r2SCAN run on Cd4ZnS5 in R3m finished: wavenumber shift per unit pressure of the highest-lying mode = 6.5 cm-1/GPa, mode gamma of the highest-energy phonon = 1.24, smallest Gruneisen parameter of phonon modes at 50 cm-1 and above = -1.2, bulk modulus = 63 GPa
r2SCAN+U run on MgV2O4 in #88 finished: wavenumber shift per unit pressure of the highest-lying mode = 4.9 cm-1/GPa, mode gamma of the highest-energy phonon = 1.29, smallest Gruneisen parameter of phonon modes at 50 cm-1 and above = -0.73, bulk modulus = 177 GPa
r2SCAN+rVV10 run on Mg2TeSe in #122 finished: wavenumber shift per unit pressure of the highest-lying mode = 7.8 cm-1/GPa, mode gamma of the highest-energy phonon = 1.12, smallest Gruneisen parameter of phonon modes at 50 cm-1 and above = -1.8, bulk modulus = 44 GPa
r2SCAN run on Mg5Al7O16 in P2/m (remark: In frozen waves, with the same functional and other k-points, the mode nearest to the one at 146 cm⁻¹ lies at 166, so that frequency is doubtful) finished: wavenumber shift per unit pressure of the highest-lying mode = 4.7 cm-1/GPa, mode gamma of the highest-energy phonon = 1.16, smallest Gruneisen parameter of phonon modes at 50 cm-1 and above = -0.67, bulk modulus = 188 GPa
r2SCAN run on BaHf2O5 in #12 finished: wavenumber shift per unit pressure of the highest-lying mode = 7.7 cm-1/GPa, mode gamma of the highest-energy phonon = 1.21, smallest Gruneisen parameter of phonon modes at 50 cm-1 and above = -1.5, bulk modulus = 126 GPa
r2SCAN run on Cu3Au-type VPt3 finished: wavenumber shift per unit pressure of the highest-lying mode = 2.3 cm-1/GPa, mode gamma of the highest-energy phonon = 3.04, smallest Gruneisen parameter of phonon modes at 50 cm-1 and above = 2.36, bulk modulus = 249 GPa
r2SCAN+rVV10 run on shcherbinaite (V2O5) finished: wavenumber shift per unit pressure of the highest-lying mode = -10.0 cm-1/GPa, mode gamma of the highest-energy phonon = -0.47, smallest Gruneisen parameter of phonon modes at 50 cm-1 and above = -1.0, bulk modulus = 48 GPa; vs observed: bulk modulus 50 GPa
r2SCAN run on scheelite ScVO4 finished: wavenumber shift per unit pressure of the highest-lying mode = 3.2 cm-1/GPa, mode gamma of the highest-energy phonon = 0.65, smallest Gruneisen parameter of phonon modes at 50 cm-1 and above = -0.62, bulk modulus = 172 GPa; vs observed: ScVO4 (zircon, I41/amd): bulk modulus 178 GPa (300 K, high-pressure powder XRD)
r2SCAN run on Hf2N2S in #164 finished: wavenumber shift per unit pressure of the highest-lying mode = 4.4 cm-1/GPa, mode gamma of the highest-energy phonon = 1.26, smallest Gruneisen parameter of phonon modes at 50 cm-1 and above = 0.69, bulk modulus = 177 GPa
r2SCAN run on HfCoAs in #62 finished: wavenumber shift per unit pressure of the highest-lying mode = 2.9 cm-1/GPa, mode gamma of the highest-energy phonon = 1.93, smallest Gruneisen parameter of phonon modes at 50 cm-1 and above = 1.6, bulk modulus = 194 GPa